DFT results

r2SCAN+rVV10 gives Ga3ThBr7 (Cm) an average volume per atom of 34.0 Å3/atom.
DFT (r2SCAN) predicts that CrFe$_{2}$Rh (I$\bar{4}$m2, tetragonal) has an average volume per atom of 13.0 Å3/atom.
MACE-MPA-0 (machine-learned potential) gives YMoO$_{4}$ (C2/c, monoclinic) an average volume per atom of 12.7 Å3/atom.
HSEsol predicts that Ba$_{3}$GeO (P6$_{3}$/m, hexagonal) has an average volume per atom of 29.9 Å3/atom.
DFT (r2SCAN) gives Ba2Sb2O7 (C2/m) an average volume per atom of 20.0 Å3/atom.
hybrid DFT (HSE06) gives Mg$_{4}$Mn$_{4}$Sn$_{3}$Ge (I4mm, tetragonal) an average volume per atom of 21.3 Å3/atom.
HSEsol+SOC gives CuIr3 (Cmmm) an average volume per atom of 13.4 Å3/atom.
DFT (r2SCAN) predicts that Ca$_{16}$PdAl$_{12}$ (Cm, monoclinic) has an average volume per atom of 27.2 Å3/atom.
SevenNet-0+D3(BJ) (machine-learned potential) gives CBrN (I4mm, tetragonal) an average volume per atom of 24.2 Å3/atom.
GFN1-xTB (tight binding) gives In$_{4}$PAs$_{3}$ (P$\bar{4}$m2, tetragonal) an average volume per atom of 27.7 Å3/atom.
DFT-PBEsol gives paramelaconite (Cu$_{4}$O$_{3}$) an average volume per atom of 11.7 Å3/atom. Measurements on it find a volume of 12.09 Å³/atom (diffraction).
DFT (r2SCAN) predicts that HfZnGa (C2/m) has an average volume per atom of 16.6 Å3/atom.
r2SCAN+SOC predicts that SrCa$_{2}$As$_{2}$ (P$\bar{3}$m1, trigonal) has an average volume per atom of 30.6 Å3/atom.
DFT (r2SCAN) gives CuAl$_{3}$P$_{2}$Se$_{2}$ (P$\bar{4}$m2, tetragonal) an average volume per atom of 21.1 Å3/atom.
SevenNet-0 (machine-learned potential) predicts that Nb$_{5}$CN$_{4}$ (R$\bar{3}$m, rhombohedral) has an average volume per atom of 11.1 Å3/atom.
optB86b-vdW predicts that KB$_{6}$ (Pm$\bar{3}$m, cubic) has an average volume per atom of 10.7 Å3/atom.
r2SCAN+SOC predicts that HfZrCu$_{2}$Ga$_{2}$ (P$\bar{6}$m2, hexagonal) (+1% uniaxial strain along [0001]) has an average volume per atom of 16.3 Å3/atom.
PET-MAD-S 1.6 (machine-learned potential) gives 4H-SiC (P63mc) an average volume per atom of 10.4 Å3/atom. Experimentally, SiC (R3m) has a volume of 10.33 Å³/atom (diffraction).
r2SCAN+U predicts that Cu$_{3}$GeCl$_{2}$F$_{6}$ (C2/m, monoclinic) has an average volume per atom of 14.0 Å3/atom.
r2SCAN+U gives Ca$_{2}$NiWO$_{6}$ (P2$_{1}$/c, monoclinic) an average volume per atom of 11.5 Å3/atom. Measurements on it find a volume of 11.50 Å³/atom (diffraction).
DFT-PBEsol predicts that TiP-type ZrAs (P63/mmc) (at 5 GPa) has an average volume per atom of 19.2 Å3/atom. Experimentally, ZrAs (P63/mmc) at ambient pressure has a volume of 20.16 Å³/atom (diffraction).
hybrid DFT (HSE06) predicts that CdPtO$_{3}$ (Pmma, orthorhombic) has an average volume per atom of 12.1 Å3/atom.
DFT (r2SCAN) predicts that BaNiAl$_{9}$ (P6$_{3}$/mmc, hexagonal) has an average volume per atom of 18.5 Å3/atom.
MACE-MPA-0 (machine-learned potential) gives Hg$_{3}$PbTe$_{4}$ (Pm$\bar{3}$m, cubic) an average volume per atom of 31.4 Å3/atom.